compound & method & cell volume [Å³] \\
\hline
PbO2 (rutile, P42/mnm, 6 atoms per cell) & experiment & 81.91 \\
NiF2 (P42/mnm, Z = 2, diffraction) & experiment & 66.67 \\
LaAuSn (LiGaGe-type hexagonal, P63mc, 6 atoms per cell, single crystal, 296 K, single-crystal XRD) & experiment & 152.9 \\
CoSi2 (Fm-3m, 12 atoms per cell, diffraction) & experiment & 154.4 \\
Rb2Ca2(SO4)3 (langbeinite, P213, 76 atoms per cell) & experiment & 1181 \\
Ba2CaOsO6 (B-site ordered cubic double perovskite, Fm-3m, Z = 4, powder, 280 K, Rietveld refinement) & experiment & 584.7 \\
SbTePd (P213, 12 atoms per cell, diffraction) & experiment & 279.2 \\
TlTe (I4/mcm, Z = 16, diffraction) & experiment & 1036 \\
AuSb2 (pyrite type (C2), Pa-3, Z = 4, X-ray diffraction) & experiment & 294.9 \\
Al3Li (δ' (L12), Pm-3m, Z = 1) & experiment & 64.48 \\
LiHg (CsCl type, Pm-3m, 2 atoms per cell) & experiment & 36.43 \\
SmPd2Al3 (P6/mmm, 6 atoms per cell, single crystal, 20 K, single-crystal neutron diffraction) & experiment & 105.9 \\
NbBiTe2O8 (Pbca, Z = 8, 293 K, diffraction) & experiment & 1423 \\
Ba2VN3 (Cmce, 48 atoms per cell, powder X-ray diffraction) & experiment & 867.6 \\
Ca2AsH4F13 (P4322, Z = 4, diffraction) & experiment & 896.3 \\
PrMgPb (I4/mmm, Z = 4, 295 K, powder X-ray diffraction) & experiment & 335.4 \\